First-principles data

orthorhombic Y<sub>2</sub>RhPd (Pmc2<sub>1</sub>) by r2SCAN => reflectance (450 nm) 50 %, reflectance (550 nm) 50 %, reflectance (633 nm) 52 %, reflectance (650 nm) 53 %
rhombohedral CdGaSbS (R3m), oxygen dopant on an antimony site, in the growth environment that most promotes this defect by r2SCAN+rVV10 with HSE06 band edges => formation energy with Fermi level in mid gap 2.25 eV
cubic Ta<sub>3</sub>MoC<sub>4</sub> (Pm-3m) by PBEsol+DMFT => largest lasting moment of a d shell in the paramagnet 0.173 μB, largest instantaneous moment of a d shell 1.744 μB, mass enhancement of the quasiparticles 1.070
Ca2AgOsO6 (R3) by r2SCAN => theoretical whole band gap of the insulating spin 1.32 eV
orthorhombic Pr<sub>3</sub>Ni<sub>4</sub>Ge<sub>4</sub> (Immm) by r2SCAN => permittivity at 633 nm (ε1) -3.4, permittivity at 633 nm (ε2) 13
cubic Gd<sub>3</sub>Ni<sub>6</sub>Al<sub>2</sub> (Im-3m) by r2SCAN => colour CIELAB (L*) 83, colour CIELAB (a*) -1, colour CIELAB (b*) 10, colour CIELAB (C*) 10
rhombohedral Mn<sub>2</sub>PdCuSb<sub>2</sub> (R3m) by r2SCAN => sizes of spin moments (with spin-orbit coupling, Mn) 4.24 μB, net spin moment (with spin-orbit coupling) 9.05 μB per formula unit
non-crystalline SiLaSrO<sub>x</sub> (Si:La:Sr = 47:33:20) by a learned potential => density 4.300 g/cm³, number density 66.417 atoms/nm³, mean coordination of the cations 5.698
cubic K<sub>6</sub>Au<sub>2</sub>PbO<sub>2</sub> (Fd-3m) by r2SCAN+rVV10 => volume 27.3 Å³ per atom
BaGeO3 (P212121), O vacancy, site 4a at 0.24 0.1 0.59 by r2SCAN with HSE06 band edges (remark: further charges may be stable) => zero phonon line (electron capture at charge +2) 2.94 eV, relaxation energy (electron capture at charge +2) 2.42 eV, mean phonon energy (electron capture at charge +2) 17 meV, lower bound on the Huang Rhys factor (electron capture at charge +2) 144.7, classical barrier to nonradiative capture (electron capture at charge +2) 0.03 eV
Y2Ru2O7 (Fd-3m) by GW (G₀W₀@HSE06) => theoretical least direct gap 1.91 eV, quasiparticle weight at valence top 0.75, quasiparticle weight at conduction bottom 0.76
Ca2Ga3Al (Cm) by r2SCAN => mean interband ε2 from 800 to 2500 nm 27
rhombohedral Sc<sub>4</sub>Co<sub>2</sub>NiZn (R-3m) by HSE06 => elastic constant C33 195.5 GPa, elastic constant C44 50.18 GPa, Poisson's ratio (Hill average) 0.295, longitudinal speed of sound in a polycrystal 5.777 km/s, transverse speed of sound in a polycrystal 3.115 km/s, elastic Debye temperature 411.2 K
C11H18CdO10 (P-1) by r2SCAN+rVV10 => volume 8.9 Å³ per atom
HgCd5O6 (C2/m), electrons by r2SCAN + SOC (remark: The undoped crystal's own electrons and holes change the coefficient by 10 μV/K or more up to 10²⁰ per cm³ at 300 K, up to 10²⁰ at 600 K and up to 10²⁰ at 900 K, and the second set's often at heavier doping and lower temperature too. Those values, of which some even have their sign reversed, hang on the overlap, and on giving electrons and holes the same relaxation time. r2SCAN can close a real gap) => highest power factor over relaxation time (300 K) 0.85 ×10¹⁰ W/(m K² s), highest power factor over relaxation time (600 K) 2.1 ×10¹⁰ W/(m K² s), highest power factor over relaxation time (900 K) 4.4 ×10¹⁰ W/(m K² s)
tetragonal Pd<sub>5</sub>PbP (P4/mmm) by r2SCAN => field gradient Vzz (Pb) 10.6 ×10²¹ V/m², field gradient's asymmetry (Pb) 0.00, field gradient Vzz (P) 0.45 ×10²¹ V/m², field gradient's asymmetry (P) 0.00
rhombohedral silver bismuth sulphide (R-3m) by r2SCAN + SOC (remark: The undoped crystal's own electrons and holes change the coefficient by 10 μV/K or more up to 10¹⁹ per cm³ at 600 K and up to 10²⁰ at 900 K, and the second set's often at heavier doping and lower temperature too. Those values hang on the gap, and on giving electrons and holes the same relaxation time. r2SCAN usually makes a gap too narrow. HSE06 gives these bands a gap of 0.67 eV) => undoped Seebeck coefficient (a, 300 K) -84 μV/K, undoped Seebeck coefficient (a, 600 K) 24 μV/K, undoped Seebeck coefficient (a, 900 K) 70 μV/K, undoped Seebeck coefficient (c, 300 K) 750 μV/K, undoped Seebeck coefficient (c, 600 K) 564 μV/K, undoped Seebeck coefficient (c, 900 K) 449 μV/K
monoclinic K<sub>2</sub>CeScS<sub>4</sub> (P2/m) by r2SCAN+rVV10 => mean Bader charge (K) 0.80 e, mean Bader charge (Ce) 1.86 e, mean Bader charge (Sc) 1.90 e, mean Bader charge (S) -1.34 e
tetragonal La<sub>6</sub>Zr<sub>3</sub>O<sub>2</sub> (I4/mmm) by r2SCAN => volume 28.6 Å³ per atom
ε-iron monosilicide, ε_[110] = -1.5%, uniaxial by M06-SX (remark: doubtful: the k-points may have missed a band edge, or a crossing of bands) => theoretical smallest direct gap 2.130 eV [experiment: unstrained FeSi (cubic FeSi (B20), P213): smallest direct gap 0.07 eV (single crystal, 7 K, spectroscopic ellipsometry)]
orthorhombic Au<sub>2</sub>Al (Cmc2<sub>1</sub>) by r2SCAN => states at Fermi level with spin-orbit coupling 0.17 per eV per atom
monoclinic YScIn<sub>2</sub>N<sub>4</sub> (C2/m), +1.2% isotropic strain within the (001) plane by r2SCAN => theoretical band gap 2.17 eV
triclinic Na<sub>2</sub>SO<sub>4</sub>·8H<sub>2</sub>O (P-1), (111)-oriented surface, terminated by half a plane of O<sub>2</sub>H<sub>2</sub> over NaH<sub>2</sub>, from the bulk band edges by r2SCAN+rVV10 => surface ionization energy 7.36 eV
P6<sub>3</sub>mc InN(11-20)/P4/nmm SrHBr(001) by r2SCAN+rVV10 => work of separation 0.82 J/m², shortest distance across 2.71 Å, interface dipole -0.36 eV